Calculated properties

| formula | symmetry | system | functional | remark | result | lab value |
|---|---|---|---|---|---|---|
| tetragonal NbRu₂ | I4/mmm, tetragonal | - | r²SCAN | - | density 10.79 g/cm³; mean distance to the nearest neighbour 2.626 Å; lattice constant a 2.748 Å; lattice constant c 12.03 Å; mean distance from the Nb site to its 12 nearest neighbours 2.857 Å | - |
| Th4Si3As | Pm-3m | - | r²SCAN | - | density 8.16 g/cm³; energy above competing phases -6 meV/atom; cohesive energy 6.04 eV/atom; states at Fermi level 0.39 per eV per atom | - |
| rhombohedral K₂CaY₂S₅ | R3m, rhombohedral | - | r²SCAN+rVV10 | - | mass that the first step gives off as S 14.0 % | - |
| anhydrite (CaSO4) | Cmcm | - | HSE06+D3(BJ) | - | calculated smallest direct gap 8.628 eV | - |
| orthorhombic MgGaCrS₄ | Imma, orthorhombic | - | r²SCAN | - | formation energy -1.14 eV/atom | - |
| cubic Ti₆InSe | Pm-3, cubic | - | r²SCAN | - | magnetic moment 0.53 μB/atom | - |
| wurtzite zinc oxide | - | -0.5% (0001) biaxial strain | PBEsol on HSE06 bands + SOC | - | electron mobility at 300 K (mean over directions) 301.8 cm²/(V s); electron mobility at 300 K (in the strained plane, on average) 321.3 cm²/(V s); electron mobility at 300 K (normal to the strained plane) 262.6 cm²/(V s) | unstrained ZnO (adamantine, P63mc): electron mobility 200 cm²/(V s) (300 K, Hall mobility) |
| antiperovskite Sc₃BIn | - | - | GGA-PBEsol | without LO-TO splitting | highest zone-center phonon 458 cm-1 | - |
| hexagonal tungsten carbide | P-6m2, hexagonal | pressure: 2.5 GPa | r²SCAN | - | volume 10.4 Å³/atom | WC (P-6m2) at ambient pressure: volume 10.38 Å³/atom (diffraction) |
| GaAs: GaAs with 1 Te added and 3 As removed, in charge state −1, structure af545b | - | - | PBEsol | - | energy from the start -1.11 eV | - |
| rhombohedral Pt₃Au | R-3m, rhombohedral | - | r²SCAN+rVV10 | - | formation energy 0.03 eV/atom | - |
| antifluorite Li2S | Fm-3m | +3% biaxial strain in the (110) plane | GGA-PBEsol | doubtful | mean distance to the nearest neighbour 2.458 Å; shortest distance from Li to its first shell of neighbours 2.458 Å; longest distance from Li to its first shell of neighbours 2.513 Å | - |
| tetragonal Zn₂GeS₄ | I-4, tetragonal | - | r²SCAN with independent particles and HSE06's gap, at long wavelengths | - | long-wave birefringence by independent particles 0.027; long-wave refractive index by independent particles 2.37 | - |
| hexagonal-diamond germanium | - | pressure: 1.5 GPa | GGA-PBEsol | without LO-TO splitting | highest zone-center phonon 293 cm-1 | Ge (4-layer polytype, P63/mmc) at ambient pressure: highest zone-centre phonon 299 cm⁻¹ (powder, Raman) |
| Ge3Si | P3m1 | - | MS2 | - | calculated band gap 0.42 eV | - |
| triclinic Tl₄WO₅ | P-1, triclinic | - | HSE | - | calculated least direct gap 2.36 eV; calculated band gap with spin-orbit coupling 2.14 eV; density 8.96 g/cm³; energy above competing phases 55 meV/atom | - |
| orthorhombic YCo₆ | Pnnm, orthorhombic | - | r²SCAN | - | formation energy -0.06 eV/atom | - |
| cubic aluminum antimonide | F-43m, cubic | - | GGA-PBE | - | calculated smallest direct gap 1.256 eV | smallest direct gap 2.3 eV (zincblende, 295 K, critical point E0, electroreflectance) |
| cubic SrSn₃ | Pm-3m, cubic | - | r²SCAN | - | formation energy -0.37 eV/atom | - |
| cubic K₂LiAlF₆ | - | - | PBEsol, Reuss's bound at 300 K | - | Reuss bulk modulus at 300 K by PBEsol 44 GPa | - |
| rhombohedral bismuth triiodide | R-3c, rhombohedral | - | GGA-PBE | - | magnetic moment 0.00 μB/atom | - |
| monoclinic silver(II) oxide | - | - | HSE06@PBE | doubtful: the step to a band edge, which was taken from another method's bands, may not hold here | calculated smallest direct gap 0.635 eV | - |
| tetragonal TaIrCo₂ | P4/mmm, tetragonal | - | GGA-PBEsol | - | volume 12.7 Å³/atom | - |
| tetragonal Ta₂WCu | P4/mmm, tetragonal | - | GGA-PBE | - | volume 16.2 Å³/atom | - |